Crystal, Functional, Enthalpy of formation [eV/atom], measured
chalcostibite copper antimony disulphide, r2SCAN, -0.34, "formation enthalpy = -126.9 kJ/mol (powder, 298 K, EMF with a Cu+ solid electrolyte)"